osmium diantimonide (OsSb2) (space group Pnnm)
functional: PET-OMAD-S (machine-learned potential)
mean lattice thermal conductivity at 300 K: 18.67 W/(m K)
mean lattice thermal conductivity at 300 K with a single isotope of each element: 19.04 W/(m K)

zinc silicon nitride (ZnSiN2) (space group P3m1), under 4.5 GPa
functional: PET-OMAD-S+D3(BJ) (machine-learned potential)
mean lattice thermal conductivity at 300 K: 63.85 W/(m K)
lattice thermal conductivity across the c axis at 300 K: 72.14 W/(m K)
lattice thermal conductivity along the c axis at 300 K: 47.27 W/(m K)
mean lattice thermal conductivity at 300 K with a single isotope of each element: 74.24 W/(m K)

hexagonal lanthanum oxide (space group P-3m1), under 5 GPa
functional: PET-MAD-S 1.6 (machine-learned potential)
mean lattice thermal conductivity at 300 K: 6.595 W/(m K)
lattice thermal conductivity across the c axis at 300 K: 6.966 W/(m K)
lattice thermal conductivity along the c axis at 300 K: 5.854 W/(m K)
mean lattice thermal conductivity at 300 K with a single isotope of each element: 6.598 W/(m K)

zinc-blende GaP (space group F-43m), +1.6% biaxial strain in the (001) plane
functional: PBEsol
mean lattice thermal conductivity at 300 K: 94.54 W/(m K)
lattice thermal conductivity across the c axis at 300 K: 96.29 W/(m K)
lattice thermal conductivity along the c axis at 300 K: 91.05 W/(m K)
mean lattice thermal conductivity at 300 K with a single isotope of each element: 104.0 W/(m K)
measured: unstrained GaP (F-43m): thermal conductivity 79.5 W/(m K) (298 K); unstrained GaP (cubic, F-43m): thermal conductivity 75.2 W/(m K) (298 K)

antifluorite sodium oxide, uniaxial [001] strain of -3%
functional: PET-OMAD-S (machine-learned potential)
mean lattice thermal conductivity at 300 K: 7.802 W/(m K)
lattice thermal conductivity across the c axis at 300 K: 7.989 W/(m K)
lattice thermal conductivity along the c axis at 300 K: 7.427 W/(m K)
mean lattice thermal conductivity at 300 K with a single isotope of each element: 7.803 W/(m K)

O3-type sodium cobalt oxide, under 5 GPa
functional: PET-OMAD-S (machine-learned potential)
mean lattice thermal conductivity at 300 K: 36.51 W/(m K)
lattice thermal conductivity across the c axis at 300 K: 48.03 W/(m K)
lattice thermal conductivity along the c axis at 300 K: 13.46 W/(m K)
mean lattice thermal conductivity at 300 K with a single isotope of each element: 36.53 W/(m K)
measured: NaCoO2 (R-3m) at ambient pressure: thermal conductivity 37 W/(m K) (in the basal plane, 300 K)

zinc-blende CdTe (space group F-43m), +0.5% biaxial strain in the (001) plane
functional: PBEsol
mean lattice thermal conductivity at 300 K: 6.450 W/(m K)
lattice thermal conductivity across the c axis at 300 K: 6.414 W/(m K)
lattice thermal conductivity along the c axis at 300 K: 6.522 W/(m K)
mean lattice thermal conductivity at 300 K with a single isotope of each element: 6.607 W/(m K)
measured: unstrained CdTe (F-43m): thermal conductivity 7.5 W/(m K) (300 K), thermal conductivity 6.3 W/(m K); unstrained CdTe (zincblende, F-43m): thermal conductivity 0.06 W/(cm K)

rock-salt barium selenide
functional: PET-OMAD-S (machine-learned potential)
mean lattice thermal conductivity at 300 K: 5.969 W/(m K)
mean lattice thermal conductivity at 300 K with a single isotope of each element: 6.062 W/(m K)

AlBNP (space group P3m1)
functional: PET-MAD-S 1.6 (machine-learned potential)
mean lattice thermal conductivity at 300 K: 193.8 W/(m K)
lattice thermal conductivity across the c axis at 300 K: 225.5 W/(m K)
lattice thermal conductivity along the c axis at 300 K: 130.6 W/(m K)
mean lattice thermal conductivity at 300 K with a single isotope of each element: 198.7 W/(m K)

B2PSb (space group P-4m2), at 6 GPa
functional: PET-OMat-S (machine-learned potential)
mean lattice thermal conductivity at 300 K: 234.8 W/(m K)
lattice thermal conductivity across the c axis at 300 K: 260.9 W/(m K)
lattice thermal conductivity along the c axis at 300 K: 182.6 W/(m K)
mean lattice thermal conductivity at 300 K with a single isotope of each element: 305.9 W/(m K)

cubic strontium fluoride (space group Fm-3m), under biaxial strain of -1.2% in the (001) plane
functional: PET-OMat-S (machine-learned potential)
mean lattice thermal conductivity at 300 K: 7.585 W/(m K)
lattice thermal conductivity across the c axis at 300 K: 7.283 W/(m K)
lattice thermal conductivity along the c axis at 300 K: 8.189 W/(m K)
mean lattice thermal conductivity at 300 K with a single isotope of each element: 7.595 W/(m K)
measured: unstrained SrF2 (Fm-3m): thermal conductivity 8.07 W/(m K) (single crystal, 300 K), thermal conductivity 9.9 W/(m K) (295 K)

aluminum nitride (AlN)
functional: PBEsol
mean lattice thermal conductivity at 300 K: 309.9 W/(m K)
lattice thermal conductivity across the c axis at 300 K: 317.3 W/(m K)
lattice thermal conductivity along the c axis at 300 K: 295.0 W/(m K)
mean lattice thermal conductivity at 300 K with a single isotope of each element: 310.3 W/(m K)
measured: thermal conductivity 285 W/(m K) (300 K), thermal conductivity 180 W/(m K) (ceramic, sintered), thermal conductivity 170 W/(m K) (packaging material)

vacancy-ordered double perovskite cesium hexachlorostannate (space group Fm-3m), under 1.5 GPa
functional: PET-OMAD-S (machine-learned potential)
mean lattice thermal conductivity at 300 K: 0.721 W/(m K)
mean lattice thermal conductivity at 300 K with a single isotope of each element: 0.724 W/(m K)

Li4SeS (space group P4/mmm)
functional: PBEsol
mean lattice thermal conductivity at 300 K: 8.036 W/(m K)
lattice thermal conductivity across the c axis at 300 K: 8.571 W/(m K)
lattice thermal conductivity along the c axis at 300 K: 6.966 W/(m K)
mean lattice thermal conductivity at 300 K with a single isotope of each element: 8.451 W/(m K)

BeZnS2 (space group P3m1), uniaxial [0001] strain of +1%
functional: PET-OMAD-S (machine-learned potential)
mean lattice thermal conductivity at 300 K: 31.40 W/(m K)
lattice thermal conductivity across the c axis at 300 K: 34.55 W/(m K)
lattice thermal conductivity along the c axis at 300 K: 25.10 W/(m K)
mean lattice thermal conductivity at 300 K with a single isotope of each element: 34.01 W/(m K)

rock-salt magnesium sulfide (space group Fm-3m), under 15 GPa
functional: PET-MAD-S 1.6 (machine-learned potential)
mean lattice thermal conductivity at 300 K: 58.71 W/(m K)
mean lattice thermal conductivity at 300 K with a single isotope of each element: 64.50 W/(m K)

Al3PSb2 (space group I-4m2)
functional: PET-OMat-S (machine-learned potential)
mean lattice thermal conductivity at 300 K: 22.69 W/(m K)
lattice thermal conductivity across the c axis at 300 K: 25.43 W/(m K)
mean lattice thermal conductivity at 300 K with a single isotope of each element: 23.05 W/(m K)

cubic cadmium fluoride, uniaxial [001] strain of -3%
functional: PET-MAD-S 1.6 (machine-learned potential)
mean lattice thermal conductivity at 300 K: 5.226 W/(m K)
lattice thermal conductivity across the c axis at 300 K: 5.132 W/(m K)
lattice thermal conductivity along the c axis at 300 K: 5.415 W/(m K)
mean lattice thermal conductivity at 300 K with a single isotope of each element: 5.246 W/(m K)
measured: unstrained CdF2 (Fm-3m): thermal conductivity 4.4 W/(m K) (300 K, steady-state longitudinal heat flow), thermal conductivity 4.3 W/(m K) (300 K)